Calculated properties

1. SrMgGaAl2 [No. 44]: r²SCAN unscreened free-electron (Drude) plasma energy 4.27 eV, minimum unscreened plasma energy over polarizations 3.03 eV, first (lowest) plasmon energy 12.41 eV, percentage of solar radiation absorbed by an opaque slab 43 %, daylight transmission at 10 nm thickness 19 %, width of the hyperbolic region 0.32 eV
2. CoNi6Cu2 [No. 187]: r²SCAN with spin–orbit coupling orbital moment of Co for c-axis magnetisation 0.067 Bohr magnetons, m_orb(Co) for M ∥ a 0.066 Bohr magnetons
3. C3H5N7O5 [P21]: r²SCAN+rVV10 calculated bandgap energy 3.44 eV
4. CsRb2MgBr5 [No. 71], +1.5% biaxial strain in the (100) plane, other dimensions held: r²SCAN calculated bandgap energy 4.43 eV
5. orthorhombic gallium(III) selenide [No. 44]: r²SCAN+rVV10 volume per atom 24.6 Å3/atom; vs measured: Ga2Se3 (Cc): volume = 24.56 Å³/atom (diffraction)
6. ZnReF6 [No. 148]: GGA-PBEsol net spin moment 0.38 μ_B/atom
7. ilmenite-type TlSbO3 [R-3]: HSE06, with r²SCAN's spin-orbit correction calculated absorber energy bandgap (Eg) in the photodiode 3.19 eV
8. HgZn4Te5 [I-4m2], at 6 GPa: TM volume per atom 26.5 Å3/atom
9. CoAgAl2 (100) [No. 119], 7.3 Å film: r²SCAN DOS near EF (about ±0.2 eV) 0.581 states/eV per atom
10. Y4MnZn [No. 2]: r²SCAN volume per atom 26.7 Å3/atom
11. La6Si2SbTe3 [No. 12]: r²SCAN+rVV10 σ_abs/V for a small spherical nanoparticle in water at λ = 400–700 nm 12 μm²/μm³, σ_abs/V for a small spherical nanoparticle in water at λ = 700–1350 nm 5.7 μm²/μm³
12. Sc4FeRu3In4 [Imm2]: r²SCAN (remark: doubtful: a missing or small moment may come from starting with too little spin, or none) alloy formation enthalpy from the I4mm parent compounds ScRuIn and ScFeIn 41.31 meV/atom
13. RhPdAs, (10-10)-oriented film, about 11 Å thick (on the ordered crystal's own axes), with Pt for the outermost Pd: HSE DOS near EF (about ±0.2 eV) 0.204 states/eV per atom
14. K3LiPa2Se6 [C2/m]: r²SCAN+rVV10 largest sphere-integrated spin magnetic moment 0.98 Bohr magnetons
15. InP/In0.4375Al0.5625As on InP(001): HSE06 with spin–orbit coupling conduction band step from InP to In0.4375Al0.5625As 0.310 eV, valence band step from In0.4375Al0.5625As to InP -0.167 eV, calculated Eg(InP) 1.384 eV, calculated Eg(In0.4375Al0.5625As) 1.528 eV
16. cotunnite-type barium bromide chloride: r²SCAN+rVV10 Bader volume averaged over Ba sites 26.1 Å3, Bader volume averaged over Br sites 37.5 Å3, Bader volume averaged over Cl sites 28.9 Å3